First-principles data

Calculations on B2 EuSe with r2SCAN+rVV10 yield an average volume per atom of 25 Å³/atom. Experiment gives EuSe (Fm-3m) a volume of 29.66 Å³/atom (diffraction).
Calculations on PdCs$_{2}$Br$_{4}$ (P4/mmm) with HSEsol yield an average volume per atom of 41 Å³/atom.
Calculations on Hg2ZnTe3 (P3m1) with PBEsol yield an average volume per atom of 32 Å³/atom.
With r2SCAN, we obtain for YNaS$_{2}$ (Fd$\bar{3}$m) an average volume per atom of 23 Å³/atom. Measurements on YNaS2 (R-3m) find a volume of 22.49 Å³/atom (302 K, diffraction).
Calculations on CoSc$_{2}$Lu$_{2}$ (Pbcm) with PBEsol yield an average volume per atom of 22 Å³/atom.
Calculations on InCu$_{3}$PtTm (R3m) with r2SCAN yield an average volume per atom of 16 Å³/atom.
With PBE, we obtain for ordered GaP$_{0.75}$As$_{0.25}$ (P$\bar{4}$m2) an average volume per atom of 22 Å³/atom.
Calculations on nitratine (NaNO$_{3}$) (R$\bar{3}$c) (at a pressure of 2.5 GPa) with LDA yield an average volume per atom of 11 Å³/atom. In experiments on NaNO3 (R-3c) at ambient pressure, the volume is 12.28 Å³/atom (diffraction).
Calculations on MoWTaP$_{3}$ (P3m1) with PET-OMat-S (machine-learned potential) yield an average volume per atom of 15 Å³/atom.
Calculations on Al$_{4}$OsNi$_{3}$ (Im$\bar{3}$m) with vdW-DF-C09 yield an average volume per atom of 12 Å³/atom.
With r2SCAN, we obtain for InTi$_{2}$C MAX phase an average volume per atom of 15 Å³/atom.
With PET-OMAD-S (machine-learned potential), we obtain for half-Heusler BiNiMg (F$\bar{4}$3m) an average volume per atom of 20 Å³/atom.
Calculations on B2 MgY (Pm$\bar{3}$m) with LDA yield an average volume per atom of 25 Å³/atom. Experimentally, MgY (Pm-3m) has a volume of 27.20 Å³/atom (diffraction).
Calculations on CaF2 (Fm-3m) with PBE+D3(BJ) yield an average volume per atom of 14 Å³/atom. Experimentally, it has a volume of 13.58 Å³/atom (diffraction).
With rSCAN, we obtain for wurtzite InN (P63mc) an average volume per atom of 16 Å³/atom. Experiment gives InN (P63mc) a volume of 15.39 Å³/atom (diffraction).
With PBEsol, we obtain for alpha-Sn (Fd$\bar{3}$m) (ε$_{biax}$ = -2% in the (001) plane) an average volume per atom of 34 Å³/atom. In experiments on unstrained Sn (Fd-3m), the volume is 34.19 Å³/atom (diffraction).